{"formula": "Na8I3Br4", "sg": "C2/m", "xc": "r2SCAN+rVV10", "average Bader volume of Na [Å³]": 10.7, "average Bader volume of I [Å³]": 54.6, "average Bader volume of Br [Å³]": 46.1}
{"formula": "YBiO3", "sg": "C2/m", "case": "n-type carriers", "xc": "r2SCAN + spin-orbit coupling", "(S²σ/τ)_max at T = 300 K [×10¹⁰ W/(m K² s)]": 8.7, "(S²σ/τ)_max at T = 600 K [×10¹⁰ W/(m K² s)]": 21, "(S²σ/τ)_max at T = 900 K [×10¹⁰ W/(m K² s)]": 36}
{"formula": "chalcopyrite AgInSe2", "sg": "I-42d", "case": "+2.4% uniaxial strain along [001], other dimensions held", "xc": "GW (G₀W₀@HSE06)", "calculated E_g^dir [eV]": 0.975, "median photon energy of the optical transitions [eV]": 5.015, "experimental value": "unstrained AgInSe2 (I-42d): band gap = 1.2 eV (powder, optical band gap)"}
{"formula": "Cr3PtN", "sg": "P-4m2", "xc": "DFT (r2SCAN)", "max. atomic-sphere spin moment m_s [Bohr magnetons]": 2.47}
{"formula": "zircon-type scandium vanadate", "sg": "I4_1/amd", "case": "at 4 GPa", "xc": "DFT-PBEsol", "calculated E_g^dir [eV]": 2.638, "experimental value": "ScVO4 (I41/amd) at ambient pressure: optical gap = 3.49 eV (77 K, lowest band of the luminescence excitation spectrum)"}
{"formula": "Zr5Cu4Al", "sg": "P4/mmm", "xc": "DFT (r2SCAN)", "average Bader volume of Zr [Å³]": 16.2, "average Bader volume of Cu [Å³]": 18.6, "average Bader volume of Al [Å³]": 21.7}
{"formula": "CaSc4O6", "sg": "Cmcm", "xc": "DFT (r2SCAN)", "average Bader volume of Ca [Å³]": 11.3, "average Bader volume of Sc [Å³]": 9.1, "average Bader volume of O [Å³]": 13.4}
{"formula": "BaAlGe", "sg": "P-6m2", "xc": "DFT (r2SCAN)", "elastic modulus c11 [GPa]": 112, "elastic modulus c12 [GPa]": 28.9, "elastic modulus c13 [GPa]": 21.3, "elastic modulus c33 [GPa]": 77.2, "elastic modulus c44 [GPa]": 36.2}